Experimental results

[measured] KRb2RhF6 (Fm-3m, Z = 4, diffraction): conventional cell volume = 699.3 Å³
[measured] HgH2C2I2N (P-1, Z = 2, 100 K, diffraction): conventional cell volume = 345.5 Å³
[measured] BiSe (nevskite, P-3m1, Z = 6): conventional cell volume = 352.5 Å³
[measured] VO2 (VO2 (R), rutile, P42/mnm, Z = 2, polycrystal): conventional cell volume = 58.87 Å³
[measured] FeSn2 (CuAl2 type, I4/mcm, Z = 4): conventional cell volume = 227.1 Å³
[measured] H5PdC4SO3F3 (R-3, hexagonal axes, Z = 18, 100 K, diffraction): conventional cell volume = 3677 Å³
[measured] RbMnH4Cl3O2 (P-1, Z = 2, diffraction): conventional cell volume = 358.7 Å³
[measured] Mg2VO4 (alloy, Fd-3m, 56 atoms per cell): conventional cell volume = 589.7 Å³
[measured] Y2O3 (bixbyite, Ia-3, 80 atoms per cell, phase in directionally solidified NiO-Y2O3 eutectic, X-ray diffraction): conventional cell volume = 1191 Å³
[measured] BH8C4N5F4 (P-1, Z = 2, 296 K, diffraction): conventional cell volume = 441.3 Å³
[measured] YH3O3 (P63/m, Z = 2, diffraction): conventional cell volume = 120.3 Å³
[measured] MgSiO3 (tetragonal garnet, I41/a, 160 atoms per cell, powder X-ray diffraction): conventional cell volume = 1500 Å³
[measured] LiBa4(BN2)3 (Im-3m, Z = 2, powder, X-ray diffraction): conventional cell volume = 489.3 Å³
[measured] HoTl (CsCl type, Pm-3m, Z = 1, 298 K): conventional cell volume = 52.1 Å³
[measured] V3Si (Pm-3n, 8 atoms per cell): conventional cell volume = 104.5 Å³
[measured] UTiNb2O10 (Fddd, 112 atoms per cell, diffraction): conventional cell volume = 1472 Å³
[measured] ThCl4 (tetragonal, I41/amd, 20 atoms per cell): conventional cell volume = 539.4 Å³
[measured] Sr9Mg38 (P63/mmc, Z = 2, diffraction): conventional cell volume = 2697 Å³
[measured] TbPdAl (Pnma, 12 atoms per cell, 295 K, XRD): conventional cell volume = 237 Å³
[measured] KBr (rock-salt, Fm-3m, Z = 4, powder X-ray diffraction): conventional cell volume = 284.9 Å³
[measured] CsO2 (I4/mmm, Z = 2, diffraction): conventional cell volume = 147.3 Å³
[measured] PrMgSn (Pnma, 12 atoms per cell, polycrystal, 295 K, powder X-ray diffraction): conventional cell volume = 321.8 Å³
[measured] EuZnAsF (ZrCuSiAs-type (1111) tetragonal, P4/nmm, 8 atoms per cell, 1.5 K, neutron powder diffraction): conventional cell volume = 151 Å³
[measured] GeSe (high-temperature cubic B1, Fm-3m, Z = 4): conventional cell volume = 188.1 Å³
[measured] TiO2 (rutile, P42/mnm, Z = 2, low temperature): conventional cell volume = 62.15 Å³
[measured] HoHg3 (Ni3Sn type, P63/mmc, 8 atoms per cell): conventional cell volume = 179.7 Å³
[measured] Ti3Hg (γ, Cr3Si type, Pm-3n, Z = 2): conventional cell volume = 139.7 Å³
[measured] Ba2TbIrO6 (Fm-3m, 40 atoms per cell, diffraction): conventional cell volume = 589.5 Å³
[measured] C6H5O2N2Br (Pna21, 64 atoms per cell, 296 K, diffraction): conventional cell volume = 735.6 Å³
[measured] YCrO3 (orthorhombic distorted perovskite, Pnma, 20 atoms per cell, ceramic, 300 K, Pbnm setting, powder XRD): conventional cell volume = 218.3 Å³
[measured] Zr4Rh2N (eta (filled Ti2Ni type), Fd-3m, Z = 16): conventional cell volume = 1879 Å³
[measured] K23Sn9Au12 (I-42m, Z = 2, 293 K, diffraction): conventional cell volume = 2960 Å³